Computed values

Formula	Space group	Case	Theory	Remark	Result	measured
Cu2P7	C2/m	electrons	HSE06 + spin-orbit coupling	-	maximum power factor per unit relaxation time (PF/τ) for Seebeck magnitudes ≥ 100 μV/K at 300 K 6.6 ×10¹⁰ W/(m K² s)	-
GaSiTe3	P-31m	electrons	r2SCAN + spin-orbit coupling	The undoped crystal's own electrons and holes change the coefficient by 10 μV/K or more up to 10¹⁸ per cm³ at 300 K, up to 10¹⁹ at 600 K and up to 10²⁰ at 900 K, and the second set's often at heavier doping and lower temperature too. Those values hang on the gap, and on giving electrons and holes the same relaxation time. r2SCAN usually makes a gap too narrow. HSE06 gives these bands a gap of 0.42 eV	S (900 K, doping 1e+18 cm⁻³) -87 uV/K; S (900 K, doping 1e+19 cm⁻³) -111 uV/K; S (900 K, doping 1e+20 cm⁻³) -194 uV/K; S (900 K, doping 1e+21 cm⁻³) -81 uV/K	-
orthorhombic TiBa<sub>2</sub>OS<sub>3</sub>	Immm	-	PBEsol	-	bulk elastic modulus 75 GPa	-
rhombohedral AlInO<sub>3</sub>	R-3	-	HSE06	-	calculated minimum direct band gap 4.54 eV; calculated E<sub>g</sub> (with SOC) 4.34 eV	-
triclinic C<sub>18</sub>H<sub>10</sub>Cl<sub>2</sub>O<sub>2</sub>S<sub>2</sub>	P-1	under an applied pressure of 1 GPa	r2SCAN+D3(BJ)	-	cell volume per atom 10.3 Å³/atom	C18H10Cl2O2S2 (P-1) at ambient pressure: volume 11.20 Å³/atom (130 K, diffraction)
tetragonal ordered ScRh<sub>2</sub>Ga<sub>0.5</sub>Al<sub>0.5</sub>	P4/mmm	-	r²SCAN	-	maximum ρλ over the transport axes 40.7 ×10⁻¹⁶ Ω m²	-
monoclinic barium pyroselenite	C2/c	-	r2SCAN+rVV10	-	ΔH<sub>f</sub> -1.59 eV atom⁻¹	-
monoclinic potassium ozonide	P2<sub>1</sub>	-	r²SCAN	-	ΔH<sub>f</sub> -0.58 eV atom⁻¹	KO3 (I4/mcm): formation enthalpy -260.2 kJ/mol (298 K)
Cd<sub>0.371</sub>Hg<sub>0.629</sub>Te	F-43m	chemically disordered alloy	HSE06	-	calculated E<sub>gap</sub> 0.50 eV	-
rhombohedral ordered Hg<sub>0.75</sub>Cd<sub>0.25</sub>Br<sub>2</sub>	R-3m	-	r2SCAN+rVV10	-	E above hull 16 meV atom⁻¹; atomization energy per atom 1.94 eV atom⁻¹; ρ 6.39 g cm⁻³; spin-orbit-corrected formation energy per atom -0.645 eV atom⁻¹	-
orthorhombic YBaLiS<sub>3</sub>	Cmcm	-	HSE06	-	calculated minimum direct band gap 2.94 eV; calculated E<sub>g</sub> (with SOC) 2.74 eV	-
monoclinic Ni<sub>4</sub>Hf<sub>3</sub>As<sub>4</sub>	Pm	-	r²SCAN	-	bulk elastic modulus 150 GPa	-
Ti2PtAl3	Cmmm	-	r²SCAN	-	N(E<sub>F</sub>) with SOC 0.34 per eV per atom; cohesive energy including spin-orbit coupling 4.92 eV atom⁻¹	-
Ti3Ni4Zn	C2/m	-	PBEsol	-	length of lattice vector a 7.188 angstrom; b-axis length 4.153 angstrom; c lattice constant 7.227 angstrom; ρ 7.242 g cm⁻³; average nearest-neighbour interatomic distance 2.489 angstrom; mean separation ⟨d⟩ between nickel and its 8 closest neighbors 2.552 angstrom	-
Nd8O9Se3	C2/m	(311) surface	r²SCAN	-	surface formation energy 0.71 J/m^2	-
monoclinic trisodium antimonate	P2/c	negative charge carriers (e⁻)	HSE06 + spin-orbit coupling	-	S (900 K, doping 1e+18 cm⁻³) -520 uV/K; S (900 K, doping 1e+19 cm⁻³) -324 uV/K; S (900 K, doping 1e+20 cm⁻³) -145 uV/K	-
tetragonal distrontium stannate	P4<sub>2</sub>/ncm	uniaxial [001] strain of -1%	PET-OMAD-S+D3(BJ) (machine-learned potential)	-	ΔE vs. the undeformed cell 0.717 meV atom⁻¹; uniaxial stress σ (positive in tension) -1.554 GPa	-
monoclinic Pt<sub>2</sub>ScSi<sub>3</sub>	C2/m	-	r²SCAN	-	maximum ρλ over the transport axes 58.3 ×10⁻¹⁶ Ω m²	-
tetragonal CuFeAsI	P4/nmm	-	r2SCAN+rVV10	-	maximum on-site magnetic moment 3.25 Bohr magnetons; magnetisation μ<sub>0M</sub> 0.00 T; absolute spin polarisation at the Fermi level 0.00 %; ferromagnetic stabilization energy relative to the lowest competing magnetic order -225 meV per magnetic atom	-
Li2PdGa	F-43m	-	r²SCAN	-	total e–ph coupling constant 0.44; partial λ of the lowest three phonon branches relative to λ<sub>tot</sub> 52 %; T<sub>c</sub> 0.46 K; superconducting Tc from anisotropic theory 0.49 K; critical temperature T<sub>c</sub> estimated with McMillan's equation 0.56 K; Tc (Allen-Dynes) 0.57 K	-
trigonal Nb<sub>3</sub>Te<sub>2</sub>Se<sub>4</sub>	P3m1	-	r2SCAN+rVV10	-	calculated E<sub>gap</sub> 0.00 eV	-
orthorhombic Sn<sub>7</sub>TiO<sub>16</sub>	Immm	Ti<sub>i</sub> center, at the chemical potential limit most favorable to the defect	r2SCAN with HSE06 band edges	further charges may be stable	formation energy in the +4 charge state with the Fermi level at the valence band maximum -6.56 eV; formation energy in the +3 charge state with the Fermi level at the valence band maximum -4.58 eV; formation energy in the +2 charge state with the Fermi level at the valence band maximum -1.64 eV; formation energy in the 0 charge state with the Fermi level at the valence band maximum 5.06 eV	-
monoclinic Fe<sub>2</sub>CuGeC<sub>2</sub>O<sub>4</sub>F<sub>12</sub>	C2/c	-	HSE06	-	calculated minimum direct band gap 4.62 eV	-
triclinic C<sub>18</sub>H<sub>12</sub>N<sub>4</sub>O<sub>4</sub>	P-1	-	r2SCAN+rVV10 shifted to the HSE06 gap	-	RI (long-wavelength limit) 1.87; high-frequency relative permittivity 3.49; real refractive index (589 nm) 1.93; optical birefringence (λ → ∞) 0.626; 589 nm birefringence 0.716; ν<sub>d</sub> 17	-